Crystal, Symmetry, Theory, Remark, Result, observed
CrHoO6Te, "P-31c, trigonal", r2SCAN+U+rVV10, 4f moments left out, maximum local magnetic moment 2.42 μB; magnetization 0.00 T; energy change from FM to the most stable non-FM ordering -6 meV per magnetic atom, -
molybdenum(III) oxide, "Pbcn, orthorhombic", r2SCAN+U, -, maximum local magnetic moment 1.69 μB; magnetization 0.00 T, -
CoMnN2Sr, "Pc, monoclinic", r²SCAN, -, maximum local magnetic moment 3.33 μB; magnetization 0.00 T; energy change from FM to the most stable non-FM ordering -264 meV per magnetic atom, -
strontium diazenide, "I4/mmm, tetragonal", r²SCAN, -, maximum local magnetic moment 0.27 μB; magnetization 0.00 T; abs(P(E_F)) 0.00 %; energy change from FM to the most stable non-FM ordering -65 meV per magnetic atom, -
iron disilicide, "P4/mmm, tetragonal", r²SCAN, the magnetic order is undecided, maximum local magnetic moment 0.18 μB; magnetization 0.05 T; abs(P(E_F)) 73 %; energy change from FM to the most stable non-FM ordering -0.2 meV per magnetic atom, -
O9Ta2V4, "P3c1, trigonal", r2SCANh, -, maximum local magnetic moment 2.10 μB; magnetization 0.00 T; energy change from FM to the most stable non-FM ordering -173 meV per magnetic atom, -
F42PbPd7Zn6, "P1, triclinic", r2SCAN0, the magnetic order is undecided, maximum local magnetic moment 1.47 μB; magnetization 0.03 T, -
Li7Fe4Co4As8, Pmm2, r²SCAN, -, maximum local magnetic moment 2.76 μB; magnetization 0.00 T; abs(P(E_F)) 0.00 %, -
Fe4Si7Ti4, "I4/mmm, tetragonal", r²SCAN, -, maximum local magnetic moment 1.56 μB; magnetization 0.00 T; abs(P(E_F)) 0.00 %; energy change from FM to the most stable non-FM ordering -30 meV per magnetic atom, -
BeSi2Y2, "Pmm2, orthorhombic", r²SCAN, -, maximum local magnetic moment 0.13 μB; magnetization 0.02 T; abs(P(E_F)) 7 %; energy change from FM to the most stable non-FM ordering 17 meV per magnetic atom, -
Ba2EuO6Re, "Fm-3m, cubic", r²SCAN, -, maximum local magnetic moment 6.29 μB; magnetization 0.61 T; abs(P(E_F)) 100 %; energy change from FM to the most stable non-FM ordering 4 meV per magnetic atom, -
wolframite nickel tungstate, -, r2SCAN+U, -, maximum local magnetic moment 1.70 μB; magnetization 0.00 T; energy change from FM to the most stable non-FM ordering -8 meV per magnetic atom, "ordered moment = 2.25 μB (single crystal, for Ni, single-crystal neutron diffraction)"
Fe5Al3, P4/mbm, r²SCAN, -, maximum local magnetic moment 2.74 μB; magnetization 0.00 T; abs(P(E_F)) 0.00 %; energy change from FM to the most stable non-FM ordering -31 meV per magnetic atom, -
FeMgMo2O8, "P2, monoclinic", r2SCAN+U, -, maximum local magnetic moment 3.41 μB; magnetization 0.00 T; energy change from FM to the most stable non-FM ordering -3 meV per magnetic atom, -
Ir2Mn, "Cm, monoclinic", r2SCAN+rVV10, -, maximum local magnetic moment 3.66 μB; magnetization 0.00 T; abs(P(E_F)) 0.00 %; energy change from FM to the most stable non-FM ordering -337 meV per magnetic atom, -
FeTcZr2, "Fm-3m, cubic", r²SCAN, -, maximum local magnetic moment 1.05 μB; magnetization 0.00 T; abs(P(E_F)) 0.00 %; energy change from FM to the most stable non-FM ordering -28.6 meV per magnetic atom, -
Fe11O16, "Cmc2_1, orthorhombic", r2SCAN+U, -, maximum local magnetic moment 3.91 μB; magnetization 0.56 T; energy change from FM to the most stable non-FM ordering -218 meV per magnetic atom, -
Sr3Cu2F12, Ia-3d, r²SCAN, the magnetic order is undecided, maximum local magnetic moment 1.21 μB; magnetization 0.00 T; energy change from FM to the most stable non-FM ordering -1 meV per magnetic atom, -
O7V2Yb2 pyrochlore, -, r²SCAN, -, maximum local magnetic moment 0.77 μB; magnetization 0.00 T; energy change from FM to the most stable non-FM ordering -4 meV per magnetic atom, "saturation moment per atom = 0.487 μB (pyrochlore, 4.2 K, fields up to 1.5 T)"
FeCo8, I4/mmm, r²SCAN, -, maximum local magnetic moment 2.93 μB; magnetization 2.07 T; abs(P(E_F)) 59 %; energy change from FM to the most stable non-FM ordering 175 meV per magnetic atom, -
HfO9V3, "Ama2, orthorhombic", HSE, the magnetic order is undecided, maximum local magnetic moment 0.66 μB; magnetization 0.05 T; energy change from FM to the most stable non-FM ordering 0.0 meV per magnetic atom, -
Fe3Al2Ge, P-3m1, r²SCAN, -, maximum local magnetic moment 1.97 μB; magnetization 0.00 T; abs(P(E_F)) 0.00 %, -
O6RuSr3Y, "R-3c, rhombohedral", r²SCAN, the magnetic order is undecided, maximum local magnetic moment 0.63 μB; magnetization 0.07 T; energy change from FM to the most stable non-FM ordering 1 meV per magnetic atom, -
FeB, P-6m2, r²SCAN, the magnetic order is undecided, maximum local magnetic moment 0.15 μB; magnetization 0.00 T; abs(P(E_F)) 0.00 %; energy change from FM to the most stable non-FM ordering -0.7 meV per magnetic atom, "FeB (FeB type, Pnma): saturation moment per atom = 0.56 μB (bulk magnetic measurements); FeB (Pnma): ordered moment = 1.1 μB (for Fe, 4 K, magnetisation)"
GaInNi2O5, "P-1, triclinic", r2SCAN+U, -, maximum local magnetic moment 1.71 μB; magnetization 0.12 T; energy change from FM to the most stable non-FM ordering -26 meV per magnetic atom, -
Al2FeMn2, "I4/mmm, tetragonal", r²SCAN, -, maximum local magnetic moment 3.01 μB; magnetization 0.00 T; abs(P(E_F)) 0.00 %; energy change from FM to the most stable non-FM ordering -32 meV per magnetic atom, -
Ag5Cs10MnTa4Te20, "Fdd2, orthorhombic", r2SCAN+rVV10, the magnetic order is undecided, maximum local magnetic moment 3.92 μB; magnetization 0.03 T; energy change from FM to the most stable non-FM ordering 0.0 meV per magnetic atom, -
Ag2IrO6W, "P-1, triclinic", r²SCAN, the magnetic order is undecided, maximum local magnetic moment 0.09 μB; magnetization 0.01 T; abs(P(E_F)) 8 %, -
FeO6Sc3, "Pcca, orthorhombic", r2SCAN+U, -, maximum local magnetic moment 4.01 μB; magnetization 0.00 T; energy change from FM to the most stable non-FM ordering -60 meV per magnetic atom, -
N4Ti3V, "R-3m, rhombohedral", r²SCAN, -, maximum local magnetic moment 1.37 μB; magnetization 0.00 T; abs(P(E_F)) 0.00 %; energy change from FM to the most stable non-FM ordering -178 meV per magnetic atom, -
UPt6Pb, P4/mmm, r²SCAN, the magnetic order is undecided, maximum local magnetic moment 1.75 μB; abs(P(E_F)) 52 %, -
Mg3O5Ru, "Cm, monoclinic", r²SCAN, the magnetic order is undecided, maximum local magnetic moment 1.46 μB; magnetization 0.06 T; abs(P(E_F)) 90 %; energy change from FM to the most stable non-FM ordering -5 meV per magnetic atom, -